Calculated properties

RbKO (R-3m) by HSE06 → calculated smallest valence-to-conduction band separation at the same k-point 3.27 eV
PtRuZr2Sb2 (I-42d) by HSE06 → calculated smallest valence-to-conduction band separation at the same k-point 1.86 eV
ordered Na0.5Li0.5F (I4_1/amd) by HSE06 → calculated smallest valence-to-conduction band separation at the same k-point 9.59 eV
CrAgCsTe2 (Cccm) by r2SCAN+rVV10 → calculated smallest valence-to-conduction band separation at the same k-point 0.32 eV
ordered ThSe0.5S1.5 (P2_1/m) by HSE06 → calculated smallest valence-to-conduction band separation at the same k-point 1.27 eV
boron oxide-II by HSE06 → calculated smallest valence-to-conduction band separation at the same k-point 10.89 eV
AlLi3As2 (Ibam) by HSE06 → calculated smallest valence-to-conduction band separation at the same k-point 2.00 eV
Ni2MgO4 (Imma) by r2SCAN+U → calculated smallest valence-to-conduction band separation at the same k-point 1.66 eV
ferroelectric RbH2AsO4 by HSE06 → calculated smallest valence-to-conduction band separation at the same k-point 6.05 eV
InClF2 (P4_2/mnm) by HSE06 → calculated smallest valence-to-conduction band separation at the same k-point 4.57 eV
Li2SnSe2 (P-3m1) by HSEsol → calculated smallest valence-to-conduction band separation at the same k-point 1.49 eV, ρ 4.48 g/cm3, decomposition energy ΔEd (compound minus competing phases) 65 meV atom⁻¹
PdLiNaS2 (Imm2) by r2SCAN → calculated smallest valence-to-conduction band separation at the same k-point 1.47 eV
T2-Al2MgC2 (P-3m1) by HSE06 → calculated smallest valence-to-conduction band separation at the same k-point 3.84 eV
RhNaGeO4 (P4_122) by r2SCAN → calculated smallest valence-to-conduction band separation at the same k-point 2.29 eV
K2LiAlSb2 (P-4m2) by PBE → calculated smallest valence-to-conduction band separation at the same k-point 0.20 eV
Lu2H2OI2 (P3m1) by HSE06 → calculated smallest valence-to-conduction band separation at the same k-point 3.22 eV
Na4K2Te3 (I4/mmm) by HSE06 → calculated smallest valence-to-conduction band separation at the same k-point 2.78 eV
Zn2LiBO4 (Pc) by HSE06 → calculated smallest valence-to-conduction band separation at the same k-point 4.77 eV
SrBiO2I (Cmcm) by HSE06 → calculated smallest valence-to-conduction band separation at the same k-point 4.27 eV
calcium tellurate (Pbcn) by HSE06 → calculated smallest valence-to-conduction band separation at the same k-point 4.36 eV
magnesium indium telluride (I-42m) by HSE06 → calculated smallest valence-to-conduction band separation at the same k-point 1.40 eV
zinc oxide (P4_2/mnm) by HSE06 → calculated smallest valence-to-conduction band separation at the same k-point 2.51 eV, ρ 5.41 g/cm3, decomposition energy ΔEd (compound minus competing phases) 24 meV atom⁻¹ [measured: ZnO (P63mc): band gap 3.37 eV (powder, 10 K, photoluminescence); ZnO (zincite, P63mc): density 5.68 g/cm³ (from specific gravity)]
InAlS3 (P21) by HSE06+D3 → calculated smallest valence-to-conduction band separation at the same k-point 3.20 eV, ρ 3.47 g/cm3, decomposition energy ΔEd (compound minus competing phases) 62 meV atom⁻¹
cesium hexachlorotantalate (F-43m) by HSE06 → calculated smallest valence-to-conduction band separation at the same k-point 3.98 eV
yellow-phase cesium tin iodide (Pnma) by HSE06 → calculated smallest valence-to-conduction band separation at the same k-point 2.76 eV
silica (P6/mmm) by HSE06 → calculated smallest valence-to-conduction band separation at the same k-point 7.15 eV, ρ 1.97 g/cm3, decomposition energy ΔEd (compound minus competing phases) 26 meV atom⁻¹ [measured: SiO2 (P42/mnm): optical gap 8.75 eV (single crystal, 290 K, optical absorption threshold); SiO2 (amorphous, fused quartz): density 2200 kg/m³, or 2.2 g/cm³ (298 K)]
Lu4O5S (P-3m1) by r2SCAN → calculated smallest valence-to-conduction band separation at the same k-point 3.67 eV
Li2SbAs (P212121) by HSE06 → calculated smallest valence-to-conduction band separation at the same k-point 1.16 eV, calculated band gap including spin-orbit coupling 0.99 eV
PaAlO4 (I4_1/a) by HSE06 → calculated smallest valence-to-conduction band separation at the same k-point 4.62 eV
ClF5 (I4) by HSE06 → calculated smallest valence-to-conduction band separation at the same k-point 5.36 eV
CaSbS2Br (C2/m) by HSE06 → calculated smallest valence-to-conduction band separation at the same k-point 2.46 eV
Rh2ZnSe4 (Fd-3m) by HSE06 → calculated smallest valence-to-conduction band separation at the same k-point 1.50 eV